PBE gives SiO2 [P6222] a calculated lowest direct bandgap of 5.752 eV. As measured, SiO2 (P42/mnm) has an optical gap of 8.75 eV (single crystal, 290 K, optical absorption threshold).

r2SCAN predicts that HfCoSiH [P4/nmm] has an enthalpy of formation of -0.65 eV/atom.

r2SCAN predicts that Sr2AgPI2 [P63/mmc] has an enthalpy of formation of -1.40 eV/atom.

PBE+D3(BJ) predicts that a 2D sheet of WMoS3Se [Pm] (1 layer) has a cleavage energy E_cl of 0.54 J m-2.

r²SCANh gives Ba2Fe2O5 [C2] an enthalpy of formation of -2.39 eV/atom.

BLYP+U predicts that MnTe [Cmc21] has a largest atomic spin magnetic moment of 4.470 Bohr magnetons. In experiments on MnTe (NiAs type, P63/mmc), the ordered moment is 5 μB (for Mn).

linear response in PBEsol gives AuSb [Fm-3m] an electron-phonon coupling constant λ of 0.79.

PBEsol predicts that a 2D sheet of GaS has a lowest zone-centre optic mode frequency (negative when imaginary) of 68.17 cm-1.